Laboratory data

- C6H5N (Pc, 48 atoms per cell, 223 K, diffraction): cell volume V (measured) 482.6 Å³, or 10.05 Å³ per atom
- MgTe6O13 (R-3, hexagonal axes, 120 atoms per cell, 295 K, diffraction): cell volume V (measured) 1698 Å³, or 14.15 Å³ per atom